{"formula": "BaPbI", "sg": "R-3m", "case": "+2% uniaxial strain along [11-20]", "xc": "r2SCAN+D3(BJ)", "lowest optical phonon frequency at Γ (imaginary shown as negative) [cm^-1]": 35.91}
{"formula": "monoclinic silver carbonate", "sg": "P2₁/m", "case": "Se replacing C, dopant: Se, 25%", "experiment": "undoped Ag2CO3 (monoclinic, P21/m): band gap = 2.36 eV (powder, UV-vis diffuse reflectance)", "xc": "DD-r2SCANH", "calculated largest Eg near the Fermi energy [eV]": 3.038, "calculated energy of the lowest unoccupied state relative to the highest occupied state [eV]": 3.038}
{"formula": "La2IrO6", "sg": "P21/c", "xc": "Boltzmann equation in r2SCAN", "remark": "without scattering by spins", "r2SCAN anisotropy ratio (max/min) of the lattice thermal conductivity κL at 300 K": 1.3, "lattice thermal conductivity along the least conductive direction at 300 K (r2SCAN) [W/m·K]": 2.76, "average lattice thermal conductivity at 300 K from the Boltzmann transport equation with r2SCAN [W/m·K]": 3.07}
{"formula": "Cs2ZrClBr5", "sg": "I4mm", "xc": "HSE06 hybrid DFT", "enthalpy of formation [eV atom⁻¹]": -1.94}
{"formula": "triclinic GeNb", "sg": "P1", "xc": "the learned potential PET-MAD, at its own relaxed structure and not DFT's", "MLIP-relaxed volume [Å³/atom]": 17.20, "formation energy ΔEf with structures relaxed and evaluated by a machine-learned interatomic potential [eV atom⁻¹]": -0.168, "energy relative to competing phases from a machine-learning potential at its own optimized geometries [meV per atom]": 288}
{"formula": "a-Si₁₉.₄B₉.₅Zn₉.₁O₆₂", "xc": "r2SCAN+rVV10", "remark": "a learned potential made the glass; the cells have voids", "cv (harmonic, 100 K) [kJ/(kg K)]": 0.281, "cv (harmonic, 150 K) [kJ/(kg K)]": 0.408, "cv (harmonic, 200 K) [kJ/(kg K)]": 0.515, "cv (harmonic, 250 K) [kJ/(kg K)]": 0.604, "cv (harmonic, 300 K) [kJ/(kg K)]": 0.679, "cv (harmonic, 400 K) [kJ/(kg K)]": 0.795}
{"formula": "Sc3GaSe4Te2", "sg": "C2", "xc": "DFT (PBEsol)", "polycrystalline shear modulus in the Voigt-Reuss-Hill approximation [GPa]": 19.06, "Young's modulus (Voigt–Reuss–Hill average) [GPa]": 49.72, "maximum phonon frequency at Γ (simulation cell) [cm^-1]": 265.3, "Poisson's ratio (Voigt–Reuss–Hill average)": 0.304, "speed of sound (longitudinal, polycrystalline) [km s⁻¹]": 3.678, "aggregate shear-wave velocity VS [km s⁻¹]": 1.951}
{"formula": "monoclinic As₂Bi₃La₆Sb", "sg": "C2/m", "case": "(010) in-plane biaxial strain of -1%", "xc": "DFT (PBEsol)", "density of electronic states g(E) within roughly 0.4 eV on either side of the Fermi level [states/eV per atom]": 0.234, "E(ε) − E(0) [meV per atom]": 2.318, "half-trace of the in-plane stress tensor (compression negative) [GPa]": -1.133}